Computed values

r2SCAN+rVV10 run on beryllium telluride (BeTe) [P-3m1, no. 164] finished: theoretical least direct gap with spin-orbit coupling = 2.69 eV [measured: BeTe (zinc blende, F-43m): smallest direct gap = 4.1 eV (300 K, optical reflection)]
r2SCAN+rVV10 run on IrSrCsCl6 [P312, no. 149] finished: theoretical least direct gap with spin-orbit coupling = 2.37 eV
r2SCAN+rVV10 run on HfAc3K3S8 [R-3m, no. 166] finished: theoretical least direct gap with spin-orbit coupling = 2.52 eV
r2SCAN meta-GGA run on Ta3Li3TeO12 [P1, no. 1] finished: theoretical least direct gap with spin-orbit coupling = 3.18 eV
r2SCAN meta-GGA run on CsAcH2F6 [C2/c, no. 15] finished: theoretical least direct gap with spin-orbit coupling = 7.43 eV
r2SCAN+rVV10 run on MoWSe2S2 [P-6m2, no. 187] finished: theoretical least direct gap with spin-orbit coupling = 1.05 eV [measured: MoWSe2S2 (alloy, P63/mmc): optical gap = 1.74 eV (nanostructure, UV-Vis absorbance)]
r2SCAN meta-GGA run on Ag3SnAs7 [P21/m] finished: theoretical least direct gap with spin-orbit coupling = 0.38 eV
r2SCAN+rVV10 run on PtLi2Br6 [P-31m, no. 162] finished: theoretical least direct gap with spin-orbit coupling = 1.89 eV